r2SCAN+rVV10 run on Ba8Bi4H2O (I4/mmm) finished: calculated minimum direct band gap = 0.83 eV, calculated Eg^SOC = 0.33 eV
r2SCAN+rVV10 run on amorphous Ti-Si-Ta-O (cation ratio Ti:Si:Ta = 44:33:23) (remark: a learned potential made the glass; this method failed its lab check; its conductivities tend to be low) finished: thermal conductivity at 600 K from Allen-Feldman theory = 0.941 W m-1 K-1
HSE06 hybrid DFT run on CoPdNi (P3m1), Au substituting for Ni (site 3 of 4), 25% Au finished: density of states within about 0.4 eV of the Fermi energy = 0.437 states/eV per atom, spin polarization P close to the Fermi level = -33.45 %, net spin magnetic moment per cell = 11.82 μB, maximum atom-resolved spin moment = 2.332 μB
r2SCAN meta-GGA run on Nb3VMn4 (P4/mmm) finished: net spin moment = 0.27 μ_B/atom
r2SCAN meta-GGA run on Sc3H2S2 (10-14) (R-3m) finished: work function Φ = 3.46 eV
r2SCAN meta-GGA run on Be5Te3Se2 (I-4m2) finished: lattice thermal conductivity along the a axis at 300 K from the Boltzmann transport equation with r2SCAN = 41.70 W m-1 K-1, b-axis κl at T = 300 K obtained by solving the BTE with the r²SCAN functional = 41.70 W m-1 K-1, lattice contribution to the c-axis thermal conductivity at 300 K from Boltzmann transport theory at the r2SCAN level = 22.34 W m-1 K-1, phonon mean free path at 50% cumulative lattice thermal conductivity at 300 K (BTE, r2SCAN) = 120.5 nm, isotopically pure average lattice thermal conductivity at 300 K (r2SCAN, BTE) = 48.08 W m-1 K-1, four-phonon scattering fraction for heat-carrying modes at 300 K from the Boltzmann transport equation with r2SCAN = 6.1 %
vdW-DF-C09 run on SrCu2O2 (I41/amd) finished: calculated Eg = 1.79 eV; vs measured: band gap 3.3 eV
r2SCAN meta-GGA run on CoTi3Te6 (R-3) finished: occupation n_5p per Te atom = 4.4, mean energy of the filled tellurium 5p states measured from the Fermi level = -3.29 eV
r2SCAN+U run on CuHgPuO5 (C2/c) finished: electric field gradient Vzz at Cu = -20.8 ×10²¹ V/m², EFG asymmetry parameter η at the Cu site = 0.02, Cu NQCC (absolute value) = 110 MHz, highest nuclear quadrupole resonance frequency of copper = 55.2 MHz
r2SCAN meta-GGA run on La2NiCuC (P4/mmm) finished: C_abs/V of a small sphere in water (400–700 nm) = 23 μm²/μm³, C_abs/V of a small sphere in water (700–1350 nm) = 7.3 μm²/μm³
r2SCAN meta-GGA run on Pd4CuSn (C2/m) finished: formation energy per atom = -0.32 eV/atom
r2SCAN+rVV10 with HSE06 band edges run on rhombohedral Al2O3 (0001) contacted by monoclinic MoO2 (010) (remark: this method failed a lab check: a barrier's change between two metals on one substrate) finished: barrier height ΦBn = 6.60 eV, barrier height ΦBp = 1.59 eV
GGA-PBEsol run on PbCoS2 (P4/nmm), ↑↓↑↓ spin stacking of (100) planes finished: density of states within about 0.4 eV of the Fermi energy = 0.593 states/eV per atom, E − E(FM start) = 0.55 meV per Co atom
r2SCAN+U+rVV10 run on RbSrVCl6 (P312) finished: formation energy per atom = -2.08 eV/atom
r2SCAN+rVV10 run on Ba3ScAs3 (P21/c) finished: electron mass parallel to the b-axis = 0.98 m0, effective electron mass along c* = 1.2 m0, electron effective mass along the a axis = 2.8 m0
r2SCAN meta-GGA run on Sc3CoC4 (Immm) finished: phonon free energy at 50 K = 78 meV/atom, phonon free energy at 100 K = 77 meV/atom, phonon free energy at 200 K = 72 meV/atom, phonon free energy at 298 K = 59 meV/atom, phonon free energy at 600 K = -12 meV/atom, phonon free energy at 1000 K = -161 meV/atom
PET-OMat-S (machine-learned potential) run on Pt7Ag (Fm-3m) finished: lowest optical phonon frequency at Γ (imaginary shown as negative) = 80.11 cm^-1
r2SCAN+U run on LiCuMnO4 (Imma) finished: copper site moment = -0.98 μB, manganese site moment = 2.66 μB
r2SCAN+rVV10 run on Tl4CeBi3Se8 (R-3m) finished: volume = 29.9 Å3/atom
r2SCAN meta-GGA run on Y13Ag2 (P-1) finished: PDOS(EF) of yttrium 4d orbitals per eV per atom of Y = 1.06, PDOS(EF) of silver 4d orbitals per eV per atom of Ag = 0.078
r2SCAN meta-GGA run on AlHf deposited on amorphous HfO2 (remark: a learned potential made the glass) finished: vacuum work function of the electrode cleaved from the insulator = 3.764 eV, W_sep (unrelaxed) = 2.797 J/m2
HSE06 hybrid DFT run on MgMnFeO4 (P4_122) finished: maximum absolute local magnetic moment on Fe (atomic-sphere integration) = 4.01 μB, maximum absolute local magnetic moment on Mn (atomic-sphere integration) = 3.36 μB, maximum absolute local magnetic moment on O (atomic-sphere integration) = 0.18 μB
r2SCAN meta-GGA run on Ir7Zn (Fm-3m) finished: mean net atomic charge of Ir from Bader analysis = -0.11 e, mean net atomic charge of Zn from Bader analysis = 0.80 e
r2SCAN+U run on CuRuF6 (P-1) finished: Ru NQCC (absolute value) = 166 MHz, highest nuclear quadrupole resonance frequency of ruthenium = 49.3 MHz
r2SCAN meta-GGA run on LaNbSn3 (P63/mmc) finished: PDOS(EF) of lanthanum 5d orbitals per eV per atom of La = 0.25, PDOS(EF) of lanthanum 4f orbitals per eV per atom of La = 0.10, PDOS(EF) of niobium 4d orbitals per eV per atom of Nb = 0.79, PDOS(EF) of tin 5s orbitals per eV per atom of Sn = 0.013, PDOS(EF) of tin 5p orbitals per eV per atom of Sn = 0.14
HSE06 hybrid DFT run on monoclinic gallia, carbon–indium complex (C(O)–In(Ga)) (remark: C_O–In_Ga(+4) may not be converged) finished: ε(3+/4+) − Ev = 2.08 eV, Ec − ε(3+/4+) = 2.10 eV
r2SCAN meta-GGA run on α-quartz SiO2 (P3221), Ga on Si's site next to Sn on Si's site finished: pair binding energy (> 0 is attractive) for Ga(Si)⁰ + Sn(Si)⁰ ⇌ (Ga(Si)–Sn(Si))⁰ = 0.07 eV, pair binding energy (> 0 is attractive) for Ga(Si)⁻ + Sn(Si)⁰ ⇌ (Ga(Si)–Sn(Si))⁻ = -0.02 eV
HSE06 hybrid DFT run on Ba16GeO17 (P21/m) finished: calculated minimum direct band gap = 1.63 eV, calculated Eg^SOC = 1.63 eV
r2SCAN meta-GGA run on BaAg5Sn7 (Imm2) finished: occupation n_5p per Sn atom = 2.7, mean energy of the filled tin 5p states measured from the Fermi level = -3.16 eV
HISS run on Ti3Bi (C2/c), hafnium incorporated on the titanium sublattice (Hf(Ti)) (10-fold site), 1 of 24 replaced finished: density of states within about 0.4 eV of the Fermi energy = 0.624 states/eV per atom
HISS run on Sn2HfSiO8 (Cmm2) finished: calculated minimum vertical band gap = 4.969 eV
r2SCAN meta-GGA run on Li2Sr4Cd3P6 (Cmcm) finished: formation energy per atom = -0.98 eV/atom